Computed values

lanthanum orthoniobate (LaNbO4) (space group #4) by DD-r²SCANH with spin-orbit coupling => theoretical bandgap energy 5.12 eV; vs experimental value: LaNbO4 (monoclinic fergusonite, C2/c): band gap 4.35 eV (powder, UV-vis diffuse reflectance)
Fe3Ga2Ge4 (space group #63) by HSE06 hybrid DFT => theoretical bandgap energy 0.00 eV
Tl2PuGeTe4 (space group #10) by HSE06 hybrid DFT => theoretical bandgap energy 0.00 eV
PtPbSeTe (space group #31) by HSE12s => theoretical bandgap energy 0.00 eV